{"compound": "bismuth tantalum oxide (BiTaO4)", "space_group": "I41/a", "system": "hole transport", "method": "r2SCAN + SOC", "Seebeck coefficient at 900 K and a carrier concentration of 1e+18 cm⁻³ [μV K⁻¹]": 790, "Seebeck coefficient at 900 K and a carrier concentration of 1e+19 cm⁻³ [μV K⁻¹]": 592, "Seebeck coefficient at 900 K and a carrier concentration of 1e+20 cm⁻³ [μV K⁻¹]": 393, "Seebeck coefficient at 900 K and a carrier concentration of 1e+21 cm⁻³ [μV K⁻¹]": 198}
{"compound": "CsAsCl4", "space_group": "P21", "method": "hybrid DFT (HSE06)", "computed smallest valence-to-conduction band separation at the same k-point [eV]": 3.74, "computed energy gap including spin-orbit interaction [eV]": 3.71}
{"compound": "bismuth tantalum oxide (Bi7Ta3O18)", "space_group": "P1", "method": "DFT (r2SCAN)", "volume per atom [A^3/atom]": 14.7, "observed": "volume = 14.47 Å³/atom (293 K, diffraction)"}
{"compound": "CuGa2AsTe2", "space_group": "I-4m2", "system": "holes", "method": "r2SCAN + SOC", "remark": "The undoped crystal's own electrons and holes change the coefficient by 10 μV/K or more up to 10¹⁹ per cm³ at 600 K and up to 10¹⁹ at 900 K, and the second set's often at heavier doping and lower temperature too. Those values, of which some even have their sign reversed, hang on the gap, and on giving electrons and holes the same relaxation time. r2SCAN usually makes a gap too narrow. HSE06 gives these bands a gap of 0.77 eV", "Seebeck coefficient at 600 K and a carrier concentration of 1e+18 cm⁻³ [μV K⁻¹]": 96, "Seebeck coefficient at 600 K and a carrier concentration of 1e+19 cm⁻³ [μV K⁻¹]": 326, "Seebeck coefficient at 600 K and a carrier concentration of 1e+20 cm⁻³ [μV K⁻¹]": 176, "Seebeck coefficient at 600 K and a carrier concentration of 1e+21 cm⁻³ [μV K⁻¹]": 82}
{"compound": "barium cerium tin oxide (Ba3CeSn2O9)", "space_group": "P-3m1", "method": "DFT (r2SCAN)", "energy separation ΔE to the next valence band [eV]": 0.00}
{"compound": "Ti-Nb-Ga compound Ti3NbGa", "space_group": "P21/m", "method": "DFT (r2SCAN)", "(ρλ)_max (worst transport axis) [×10⁻¹⁶ Ω m²]": 23.2, "current spin polarisation P [%]": -11}
{"compound": "YCuGe", "space_group": "P63mc", "system": "on the lattice of YAuGe", "method": "hybrid DFT (HSE06)", "lowest ω_opt(Γ) (< 0 if imaginary) [1/cm]": 82.21}
{"compound": "barium nickel ruthenium phosphide (BaNiRuP2)", "space_group": "I-4m2", "method": "r2SCAN + SOC", "P orbital moment for magnetization along the c axis [Bohr magnetons]": 0.002, "orbital moment of Ni for a-axis magnetisation [Bohr magnetons]": 0.004, "orbital moment of Ru for a-axis magnetisation [Bohr magnetons]": -0.002, "orbital moment of P for a-axis magnetisation [Bohr magnetons]": 0.000}